DFT results

[r2SCAN] HfCrP [Pnma], (013) surface: E_vac − EF = 3.93 eV
[PBEsol] CdTe [Pmmn]: volume = 37.4 Å³ per atom; vs expt.: CdTe (F-43m): volume 34.01 Å³/atom (diffraction)
[r2SCAN] Al11RuSr [C2/m]: volume = 17.2 Å³ per atom
[r2SCAN+U+rVV10] Au2MnBr6 [C2/c]: DOS at EF with SOC = 0.50 per eV per atom
[r2SCAN] CuPt4Pd3 [C2/m]: density of states at the Fermi level = 1.33 per eV per atom
[HSE06] CuAl0.75Ga0.25Te2 [I-42d], random alloy: calculated SOC-corrected band gap = 1.72 eV, calculated band gap bowing parameter = 0.91 eV
[HSE06] ordered In0.125Ga0.375Al0.5N [P3m1], under 3 GPa pressure: calculated direct band gap = 2.660 eV, mh* (harmonic average over directions) = 0.820 m0
[r2SCAN] pyroxene-type GaBiO3: number of electrons in occupied 4p states per Ga atom = 0.8, centre of gravity of the occupied Ga 4p states with respect to the top of the valence band = -3.84 eV, number of electrons in occupied 2p states per O atom = 5.0, centre of gravity of the occupied O 2p states with respect to the top of the valence band = -2.70 eV
[r2SCAN+rVV10] tetragonal FePt(101)/hexagonal WS2(0001) stack: shortest nearest-neighbor distance across the interface = 2.42 angstrom, interfacial dipole shift = 0.384 eV
[r2SCAN+U and HSE06] V4Ca3SrO12 [Pm]: optical permittivity ε_opt = 5.80, ε0 − ε∞ = 55.8, refraction index = 2.41, birefringence Δn = 0.119, reflectivity below the band gap = 0.171, electronic polarizability volume = 32.2 Å³ per formula unit
[PBEsol] MnCo4Fe [P6/mmm]: volume = 10.9 Å³ per atom
[r2SCAN] RuTi6Te2 [P-62m]: modulus of rigidity = 58.8 GPa, Young's modulus (Y) = 153 GPa, Poisson's ratio σ = 0.30, crystallographic density Dx = 6.66 g/cm^3, K = 129 GPa, elastic anisotropy (universal index) = 0.19
[r2SCAN with HSE06 band edges] Ca3B2N4 [Pnnm], Ca vacancy, site 2a at 0 0 0 (remark: further charges may be stable): zero-phonon line (ZPL) for electron capture at q = -1 = 2.85 eV, reorganisation energy λ for electron capture by a centre of charge -1 = 0.69 eV, avg. phonon energy (e⁻ capture at q = -1) = 72 meV, lower bound on the HR factor for electron capture at charge -1 = 9.6, classical energy barrier to non-radiative electron capture by the defect in charge state -1 = 1.67 eV, peak emission energy Eem for electron capture at charge -1 (if radiative) = 2.15 eV
[a photodiode's simulation (drift-diffusion, with HSE06's gap and AMSET on r2SCAN's bands)] Sn2K2O3 [R32], wavelength: 580, thickness: 600, diameter: 10, bias: 0.5, gap: HSE06, bands: semilocal (remark: without piezoelectric scattering): photodiode 3 dB bandwidth = 17.96 GHz, bandwidth-efficiency product = 17.45 GHz, J_sat = 2548.5 A/cm²
[r2SCAN] Sn4MoHf [I4/mcm]: modulus of rigidity = 64.6 GPa, Young's modulus (Y) = 161 GPa, Poisson's ratio σ = 0.25, crystallographic density Dx = 9.15 g/cm^3, K = 105 GPa, elastic anisotropy (universal index) = 0.04
[r2SCAN] ZnBiO2F [P4mm]: conduction-band effective mass parallel to the ab plane = 0.35 m0, c-axis electron effective mass = 0.54 m0